First-principles data

PBE+D3(BJ) gives B1 lanthanum monosulphide ((001)-plane biaxial strain: +3%) a volume of 25.9 Å³ per atom. In experiments on unstrained LaS (Fm-3m), the volume is 25.08 Å³/atom (diffraction).